Calculated properties

compound  space group  system  method  remark  result  experiment
Pt1 Te1(0001) surface  R-3m  -  r²SCAN  -  work function Φ 4.4 eV  -
La3 N8 Np1 P2  P-3m1  -  r²SCAN  -  computed band gap 0.4 eV  -
double perovskite La2NiTiO6  -  ion: O, by: vacancy, directions: 3  r2SCAN+U (on a learned potential's structures, which DFT didn't relax again where its forces were small, with any size correction from that potential's own relaxations)  here with no correction for the supercell's size  3D O vacancy migration barrier 0.93 eV  -
tetragonal AlInP2(112) [zincblende (110)] on top of tetragonal InGaP2(100) [zincblende (110)], fit 4  -  -  r2SCAN+rVV10 with HSE06 band edges  not checked against measurements  VBO (AlInP2 − InGaP2) -0.31 eV; CBO (AlInP2 − InGaP2) 0.10 eV  -
Co1 Ge2 Ni3  P4mm  +1.6% biaxial strain in the (001) plane  GGA-PBEsol  -  power reflection coefficient at 589 nm 58.11 %; index of refraction at 589 nm 3.180; optical extinction coefficient at a wavelength of 589 nm 3.591; index of refraction at 193 nm 1.420; optical extinction coefficient at a wavelength of 193 nm 2.011  -
Mg4 O9 Sb2  P-3c1  Si_Sb center, in the growth that favours it most  r2SCAN with HSE06 band edges  further charges may be stable  E_f(q = 0, EF = E_VBM) 2.86 eV; E_f(q = -1, EF = E_VBM) 5.05 eV  -
rhombohedral Mn5Al8  -  Mg_Mn center (next to 6 Al and 6 Mn), 1 in 10  r²SCAN  doubtful  net magnetic moment of the simulation cell (spin only) 26.17 μ_B  -
Pd1 Si1 Ti1  P-6m2  -  GGA-PBEsol  -  mean atomic volume 14 Å³ per atom  -
Cs1 Na2 Se4 V1  I-42m  -  HSE  -  computed lowest direct bandgap 2.030 eV  -
C15H6F4Hg2N2O  P21  -  r2SCAN+rVV10  -  electric field gradient (EFG) Vzz at oxygen nuclei -17.4 ×10²¹ V/m²; oxygen electric field gradient (EFG) asymmetry parameter 0.34; O quadrupolar coupling magnitude 10.8 MHz; maximum oxygen nuclear quadrupole resonance (NQR) frequency 3.16 MHz  -
thorium tritelluride  P2_1/m  -  r2SCAN + SOC  The undoped crystal's own electrons and holes change the coefficient by 10 μV/K or more up to 10¹⁹ per cm³ at 600 K and up to 10²⁰ at 900 K, and the second set's often at heavier doping and lower temperature too. Those values, of which some even have their sign reversed, hang on the gap, and on giving electrons and holes the same relaxation time. r2SCAN usually makes a gap too narrow  undoped electrical conductivity over relaxation time along the third principal axis at 300 K 8e-05 ×10¹⁸ per Ω m s; undoped electrical conductivity over relaxation time along the third principal axis at 600 K 0.021 ×10¹⁸ per Ω m s; undoped electrical conductivity over relaxation time along the third principal axis at 900 K 0.14 ×10¹⁸ per Ω m s  -
Pb1 Se3 Sn1 Zn1  I4mm  at 1 GPa  HSE  -  mean atomic volume 26 Å³ per atom  -
Ca1 Cu2 La1 Pd2  P-3m1  -  r²SCAN  -  Cu 3d electron count per atom (filled states) 9.8; centroid of the occupied Cu 3d PDOS (EF = 0) -2.74 eV  -
S5 Se5 Sn4 Zr1  P3m1  -  HSE06+D3(BJ)  -  computed lowest direct bandgap 1.600 eV  -
Be2 Ge1 P4 Si1  I-4  at 300 K  r²SCAN  -  κ_lat 76 W/(m K); lattice thermal conductivity κ_pure of isotopically pure material 85 W/(m K); lattice thermal conductivity of a polycrystal with 100 nm grains 18 W/(m K); lattice thermal diffusivity 41 mm²/s; constant-volume heat capacity 1.86 MJ/(m³ K); anharmonic linewidth/frequency (heat-capacity-weighted, %) 0.25  -
magnesium oxide  -  Ti_Mg–Al_Mg  PBE0  -  E_bind (positive = bound) for Al_Mg (q = +1) + Ti_Mg (q = +2) ⇌ (Al_Mg–Ti_Mg) (q = +3) -0.82 eV; E_bind (positive = bound) for Al_Mg (q = +1) + Ti_Mg (q = +1) ⇌ (Al_Mg–Ti_Mg) (q = +2) -0.39 eV; E_bind (positive = bound) for Al_Mg (q = +1) + Ti_Mg (q = 0) ⇌ (Al_Mg–Ti_Mg) (q = +1) 0.01 eV  -
Mg1 Ni1 O8 W2  P1  -  r2SCAN+U  -  ΔEf -2.2 eV atom⁻¹  -
In1 O6 Pd1 Te1  P4_2nm  -  r²SCAN  -  volume magnetization μ0M 0.11 T  -
indium bismuthide  Fm-3m  -  GGA-PBEsol  -  mean atomic volume 30 Å³ per atom  InBi (P4/nmm): volume = 29.88 Å³/atom (diffraction)
aluminium oxychloride  Pmmn  electrons in the conduction band  r2SCAN + SOC  -  peak τ-scaled power factor σS²/τ at 300 K 2.6 ×10¹⁰ W/(m K² s); peak τ-scaled power factor σS²/τ at 600 K 7.2 ×10¹⁰ W/(m K² s); peak τ-scaled power factor σS²/τ at 900 K 13 ×10¹⁰ W/(m K² s)  -
Ca2 Ga4 Pt1 Zn3  P-4m2  -  r²SCAN  -  (ρλ)_max (worst transport axis) 18.8 ×10⁻¹⁶ Ω m²  -
mercuric fluoride(331) surface  Fm-3m  outermost layer F, subsurface Hg, from the bulk band edges  r²SCAN  -  surface electron affinity χ 6.4 eV  -
tetragonal TiAl(110) on orthorhombic ZnCl2(010)  -  -  r2SCAN+rVV10 with HSE06 band edges  this method failed a lab check: a barrier's change between two metals on one substrate  φBn 1.56 eV; φBp 4.01 eV  -
Gd4 Pb1 Se3  I4/mmm  -  r2SCAN+rVV10  -  average surface energy of the equilibrium crystal shape 0.73 J/m²; equilibrium crystal shape (ECS) flatness 1; elongation of the equilibrium crystal shape 1.07; formation energy of a 5 nm nanoparticle -1.548 eV atom⁻¹  -